LDA run on LiNbO3-type MgTiO3 in R3c, uniaxial [11-20] strain of -1% finished: calculated band gap = 3.45 eV; vs measured: unstrained MgTiO3 (geikielite, R-3): band gap 3.7 eV
r2SCAN+SOC run on Nb3Zn2In in P4/mmm finished: calculated band gap = 0.00 eV
PBEsol run on TaNiCo3Cu in R3m finished: density of states within about 0.4 eV of the Fermi level = 1.202 states/eV per atom, spin polarisation near the Fermi level = -48.93 %, shear modulus (Hill average) = 104.2 GPa, Young's modulus (Hill average) = 272.3 GPa, highest zone-centre vibration of the computed cell = 439.9 cm⁻¹, largest spin moment on one atom = 1.019 μB
TM run on Ti2Te in P63/mmc finished: density of states within about 0.2 eV of the Fermi level = 0.609 states/eV per atom
WC run on NaAlO2 in P63/mmc finished: volume = 11.4 Å³ per atom
r2SCAN run on Rb5Ba3WSb3O16 in P1, neutral O vacancy, O-rich finished: formation energy = 2.18 eV
r2SCAN run on TiMnPt6 in P63/mmc finished: states at the Fermi level per eV per atom of its element (Ti 3d) = 0.49, states at the Fermi level per eV per atom of its element (Mn 3d) = 0.25, states at the Fermi level per eV per atom of its element (Pt 5d) = 0.83
HSE06 run on gamma-Si3N4, biaxial ε_∥ = +3%, (111) plane finished: lowest optical phonon at the zone centre (negative if imaginary) = 301.8 cm⁻¹
r2SCAN run on (0001)-oriented BaSnGe surface in P-3m1 finished: work function = 1.66 eV
r2SCAN run on Zn2InPN4 in Pmn21 finished: volume = 11.5 Å³ per atom
the RPA on formation and cohesion (on r2SCAN's orbitals) run on Heusler Co2MnSb in Fm-3m (remark: from ferromagnetic hcp Co and α-Mn) finished: formation energy by the RPA = -0.125 eV per atom
r2SCAN+U run on Ni2SiO4 in Pnma finished: shear modulus = 80.7 GPa, Young's modulus = 208 GPa, Poisson ratio = 0.29, density = 4.89 g/cm³, hydrostatic bulk modulus = 160 GPa, universal anisotropy index = 0.13; vs measured: shear modulus 80.7 GPa (olivine, single crystal, 298 K, Hill average of single-crystal constants, Brillouin scattering), Poisson's ratio 0.29 (olivine, single crystal, 298 K, Hill average of single-crystal constants, Brillouin scattering), density 4.921 g/cm³ (olivine, from X-ray cell), bulk modulus 165.3 GPa (olivine, single crystal, 298 K, adiabatic, Hill average of single-crystal constants, Brillouin scattering)
r2SCAN run on Ti15In6BiAs2 in Fmmm finished: volume = 17.8 Å³ per atom
r2SCAN run on LaYO3 in C2 finished: electronic permittivity = 3.90, ionic permittivity = 11.4, refractive index = 1.98, birefringence = 0.005, reflectance below the gap = 0.108, electronic polarisability = 9.76 Å³ per formula unit
PET-MAD, harmonic, on a structure that the potential relaxed and DFT didn't run on Ba2AgAu6 in C2 finished: lowest optical phonon at Γ (negative if imaginary) by a learned potential = 21 cm⁻¹, highest phonon at Γ without the LO shift by a learned potential = 165 cm⁻¹, lowest phonon among the waves that double the cell (negative if imaginary) by a learned potential = 13 cm⁻¹, most imaginary phonon (negative, or 0 if there is none) by a learned potential = 0 cm⁻¹, top of the phonon spectrum by a learned potential = 165 cm⁻¹, mean phonon frequency by a learned potential = 76 cm⁻¹
r2SCAN run on Ho2Pd2Pb in P4/mbm finished: shear modulus = 32 GPa, Young's modulus = 87 GPa
HSE06 run on BaCd2P2 in P-3m1 finished: calculated band gap = 1.49 eV; vs measured: band gap 1.46 eV (powder, photoluminescence)
r2SCAN run on Sc2TaFe in Imm2 finished: nearest neighbours (Ta–Fe) = 2.43 Å, nearest neighbours (Sc–Fe) = 2.72 Å
r2SCAN run on (100)-oriented PdCuIn4 surface in I422, d_slab = 13.2 Å finished: surface energy = 0.81 J/m²
r2SCAN run on BaAu2Si2 in P4/nmm finished: absorption of a small sphere in water (400 to 700 nm) = 21 μm²/μm³, absorption of a small sphere in water (700 to 1350 nm) = 7.1 μm²/μm³
HSE06 run on MgTeSe (Se fraction 0.378) in F-43m, randomly mixed alloy finished: calculated band gap with spin-orbit coupling = 2.88 eV, calculated gap bowing = 1.57 eV
r2SCAN+rVV10 run on amorphous Hf67Si27Zr6 oxide (remark: a learned potential made the glass) finished: Cahill-Pohl minimum thermal conductivity at 300 K = 0.86 W/(m K), Cahill-Pohl minimum thermal conductivity at high temperature = 0.94 W/(m K), longitudinal speed of sound = 4.46 km/s, transverse speed of sound = 2.41 km/s
r2SCAN run on Cs4Pa3O10 in I4/mmm, calculated at 300 K finished: frequency below which heat is carried in 100 nm grains (50%) = 86 cm-1, frequency below which heat is carried in 100 nm grains (90%) = 286 cm-1
r2SCAN+U run on MgMnV(PO4)2F2 in P1 finished: Neel temperature = 31 K, mean field temperature = 55 K, Curie Weiss temperature = 3.7 K, magnon bandwidth = 33 meV, fastest magnon speed = 2.7 km/s, slowest magnon speed = 0.76 km/s